Q: What does HSE06 hybrid DFT give for Sr4Sb2O in I4mm?
A: The calculated E_g (direct) is 1.722 eV and the m_h* (harmonic average over directions) is 0.301 m_e.

Task: estimate the HSE06 hybrid DFT result for SrBaSTe in R3m, #160.
Answer: calculated E_g (direct) 2.894 eV, m_h* (harmonic average over directions) 0.482 m_e, Voigt–Reuss–Hill shear modulus 23.15 GPa, Hill-averaged Young's modulus 57.86 GPa, elastic stiffness constant C11 65.84 GPa and elastic stiffness constant C12 22.12 GPa

Task: estimate the RS-DDH+SOC result for Ba6S5Te in C2/m, #12.
Answer: calculated E_g (direct) 3.324 eV

Task: estimate the HSE06+D3 result for ZrTeS4 in C2/m, #12.
Answer: calculated E_g (direct) 1.496 eV

Q: What does vdW-DF give for ZnNa2SiSe4 in I-4, #82 (under an applied pressure of 6 GPa)?
A: The calculated E_g (direct) is 2.620 eV.

Task: estimate the r2SCAN meta-GGA result for ZnMgS2 in Pmc2_1, #26 (uniaxially strained by -1.2% along [010]).
Answer: calculated E_g (direct) 3.281 eV

In the lab, CdS (wurtzite, P63mc) shows a band gap of 2.42 eV (at Γ).
Q: What does HSE06 hybrid DFT give for CdS in R3m, #160?
A: The calculated E_g (direct) is 2.193 eV.

Q: What does TPSSh give for GeSi5 in P2/c (+1% biaxial strain in the (001) plane)?
A: The calculated E_g (direct) is 0.932 eV.

Q: What does SCAN0 give for AlAsO4 in Cmcm, #63?
A: The calculated E_g (direct) is 6.192 eV.

In experiments on TaLi3O4 (C2/c), the smallest direct gap is 4.85 eV (diffuse reflectance).
Task: estimate the GLLB-SC result for β-TaLi3O4.
Answer: calculated E_g (direct) 7.491 eV

Task: estimate the HSE06@PBE result for MgCd5S3Se3 in P3m1, #156.
Answer: calculated E_g (direct) 1.732 eV

Q: What does r2SCAN50 give for hexagonal perovskite Ta4Ba5O15 (uniaxially strained by -0.8% along [1-100])?
A: The calculated E_g (direct) is 7.966 eV, the ΔE vs. the undeformed cell is 0.656 meV per atom and the σ_uniaxial (tensile > 0) is -1.883 GPa.

Task: estimate the optB86b-vdW result for InTl4Br3I2 in C2/m, #12.
Answer: calculated E_g (direct) 1.767 eV

Q: What does r2SCAN meta-GGA give for AlLiC4N4 in P-43m, #215?
A: The calculated E_g (direct) is 6.643 eV.

Task: estimate the DFT-LDA result for Pt2IBr3 in P1, #1 (-2% isotropic strain within the (001) plane).
Answer: calculated E_g (direct) 1.227 eV

Task: estimate the r2SCAN meta-GGA result for TiGe3C4 in R3m, #160.
Answer: calculated E_g (direct) 1.946 eV

Task: estimate the r2SCAN+D3(BJ) result for AlZnAsS in R3m, #160 (+1% isotropic strain within the (10-10) plane).
Answer: calculated E_g (direct) 1.684 eV

Task: estimate the DFT-LDA result for C4H8N3O4P in P1, #1.
Answer: calculated E_g (direct) 3.425 eV

Q: What does HSE06 hybrid DFT give for AlZnPSe in R3m, #160?
A: The calculated E_g (direct) is 3.085 eV and the m_h* (harmonic average over directions) is 0.326 m_e.

Q: What does evGW0@r2SCAN give for AlGaIn3N5 in R3m, #160 (+1.5% isotropic strain within the (10-10) plane)?
A: The calculated E_g (direct) is 0.768 eV.

Q: What does HSE06 hybrid DFT give for GaInAl4P4As2 in Cm, #8?
A: The calculated E_g (direct) is 2.386 eV.

Task: estimate the HSE06 hybrid DFT result for BaAl2Te4 in P4/nbm.
Answer: calculated E_g (direct) 2.330 eV

Task: estimate the HSE03 result for LiSeAsTe in Cm, #8.
Answer: calculated E_g (direct) 0.417 eV

Experimentally, bulk Ga0.2In0.8P (alloy, F-43m) has a band gap of 1.54 eV (single crystal, 300 K, direct, absorption).
Task: estimate the GW (G0W0 from PBEsol) result for a GaIn4P5(100) slab in I-4, #82 (film 13.7 angstroms in thickness).
Answer: calculated E_g (direct) 1.835 eV